Calculated properties

Calculations on CoP2O6 (C2/c, no. 15) (600 K) with r²SCAN+U yield a frequency below which phonons contribute 90% of κ_L of 563 1/cm. With r²SCAN+rVV10 with HSE06 band edges, we obtain for a film of GaSb(100) (F-43m) on CuSbS2(001) (Pnma) a valence band discontinuity ΔE_v (positive if higher in GaSb) of 1.08 eV and a conduction band discontinuity ΔE_c (positive if higher in GaSb) of 0.05 eV. Calculations on Al2InAsSb2 (Cm, no. 8) with r2SCAN yield an As-site bond length averaged over the 3 nearest neighbours of 2.508 angstrom. Calculations on Fr3PoF8 (I-42m, no. 121) with HSE06 yield a theoretical bandgap of 0.9 eV. With r2SCAN, we obtain for In4Zn (I4/m, no. 87) an ε_2 at 3 eV excluding the intraband (Drude) term of 3.5 and an ε_2 at 5 eV excluding the intraband (Drude) term of 0.74. Calculations on In3ZrMg2 (Cmmm, no. 65) with r2SCAN yield a ρ of 6.18 g/cc, an energy above the convex hull of competing phases of 8 meV atom⁻¹, an E_coh of 3.00 eV/atom and an electronic density of states at the Fermi level N(E_F) of 0.31 per eV per atom. Calculations on ordered In0.8Al0.2P0.2As0.8 (Imm2, no. 44) (+3% axial strain in the [100] direction) with r2SCAN yield a strain-induced change in total energy of 6.248 meV atom⁻¹ and a σ_uniaxial (tensile > 0) of 2.469 GPa. Calculations on amorphous Si oxynitride with 23% N with r²SCAN+rVV10 (remark: a learned potential made the glass; the cells have voids) yield an ion-clamped dielectric constant of 2.55 and a static dielectric constant ε_0 of 4.84. With r2SCAN, we obtain for InBi2Na3S6 (C2/m, no. 12) an E_hull of 10 meV atom⁻¹, an E_coh of 3.27 eV/atom, a ρ of 4.78 g/cc and a formation energy per atom including spin-orbit coupling of -0.884 eV/atom. Calculations on Va_Si in MgCa2BaSi2O8 (P-3, no. 147) (Δμ at the growth limit of lowest defect ΔH_f) with r²SCAN with HSE06 band edges yield a formation energy (charge +3, Fermi level at VBM) of 0.81 eV, a formation energy (charge +2, Fermi level at VBM) of 1.44 eV, a formation energy (charge +1, Fermi level at VBM) of 3.17 eV, a formation energy (charge 0, Fermi level at VBM) of 5.06 eV, a formation energy (charge -1, Fermi level at VBM) of 7.88 eV and a formation energy (charge -2, Fermi level at VBM) of 11.09 eV. Calculations on WHo6O12 (R-3, no. 148) with r2SCAN yield a frequency of the highest phonon mode of 802 1/cm, a phonon band center of 329 1/cm, a first-moment Debye temperature of 631 K, a largest frequency gap in the phonon band structure of 99 1/cm, a zero-point energy (ZPE) of 61.1 meV atom⁻¹ and a heat capacity per unit mass at constant volume and 298 K of 0.274 kJ/(kg K). With an estimate of Ce³⁺'s light (PBEsol ΔSCF and a learned potential's force constants, scaled to measurement), we obtain for YLaBaSiO3N2 (Fmmm, no. 69) an estimated E_em (Ce³⁺, 5d→4f) of 1.96 eV.